Computed values

| Crystal | Symmetry | Case | Method | Remark | Result | observed |
|---|---|---|---|---|---|---|
| InP₃O₉ | Cc, no. 9 | - | r²SCAN | - | high-frequency dielectric constant ε_∞ 2.55; ε_0 − ε_∞ 2.96; optical refractive index 1.60; birefringence 0.021; R (below E_g) 0.053; α_el 14.1 Å³ per formula unit | - |
| Er₆NiI₁₀ | P-1, no. 2 | - | r²SCAN+rVV10 | - | V_zz at the Ni nucleus -1.23 ×10²¹ V/m²; (V_xx − V_yy)/V_zz at the Ni site 0.42; magnitude of e²qQ/h at the Ni site 4.82 MHz; highest NQR transition frequency for Ni 2.48 MHz | - |
| glassy C₅₆Si₄₄ (2.537 g/cc) | - | - | r²SCAN+rVV10 | a learned potential made the glass; the glass is under strong stress | pressure -10.2 GPa | - |
| Ca₂Au₆Sb | - | (10-10) slab, thickness: approx. 11 Å, indexing: ordered cell, substitution: Cu for outermost Au | GGA-PBEsol | - | average nearest-neighbor distance ⟨d_NN⟩ 2.664 Å; thickness excluding van der Waals radii 8.406 Å; nearest-neighbour separation between a substitutional atom and the host film 2.514 Å | - |
| Li₆TlPb | R-3m, no. 166 | - | r²SCAN+rVV10 | - | incompressibility 27 GPa | - |
| PrCrO₃ | Pnma, no. 62 | - | r²SCAN+U | - | √⟨u_a²⟩ of O at 298 K 0.077 Å; root-mean-square displacement of oxygen atoms along b at 298 K 0.074 Å; O c-axis RMS displacement at 298 K 0.073 Å | - |
| C₁₉H₂₀INO₃ | P1, no. 1 | - | HSE | - | calculated band gap 2.01 eV | - |
| Pd₃PtAg₃ | R-3, no. 148 | - | r²SCAN | - | V_zz at the Pd nucleus -1.18 ×10²¹ V/m²; (V_xx − V_yy)/V_zz at the Pd site 0.83; magnitude of e²qQ/h at the Pd site 18.8 MHz; highest NQR transition frequency for Pd 5.10 MHz; V_zz at the Ag nucleus 2.34 ×10²¹ V/m²; (V_xx − V_yy)/V_zz at the Ag site 0.87 | - |
| BaZnGa₆ | P4/mmm, no. 123 | - | r²SCAN | - | λ at the reflectance dip 660 nm; reflectivity at the dip 60 % | - |
| TaV₃Te₈ | R-3m, no. 166 | - | r²SCAN+rVV10 | - | net magnetization 0.18 T; spin polarisation P(E_F) 64 % | - |
| CaMgSe₂ | P4/mmm, no. 123 | - | r²SCAN | - | minimum Ca–Se interatomic distance 2.87 Å; minimum Mg–Se interatomic distance 2.87 Å | - |
| Cu2GaS3 | Cc | - | r²SCAN+DMFT at 600 K with a fixed double counting | - | proportion of states on the magnetic ions at the poorer edge of the DMFT band gap, defined as 0 if the gap is absent or set by a broad band 0.00 % | - |
| Y4GeTe4 | C2/m | - | r²SCAN+rVV10 | - | 1D u_rms(Y) at 0 K 0.041 Å; 1D u_rms(Ge) at 0 K 0.041 Å; 1D u_rms(Te) at 0 K 0.039 Å | - |
| GdPd | Cmcm, no. 63 | - | LAK | - | enthalpy of formation -0.74 eV/atom | formation enthalpy -165.2 kJ/mol (powder, direct synthesis calorimetry) |
| YInSe₃ | R3m, no. 160 | - | PET-OMAD-S+D3(BJ) (machine-learned potential) | - | V/N 26.7 Å³ per atom | - |
| Sc₃CoAu₂ | P4/mmm, no. 123 | - | r²SCAN | - | frequency of the lowest Γ-point optical mode (negative values denote imaginary frequencies) 54.37 1/cm | - |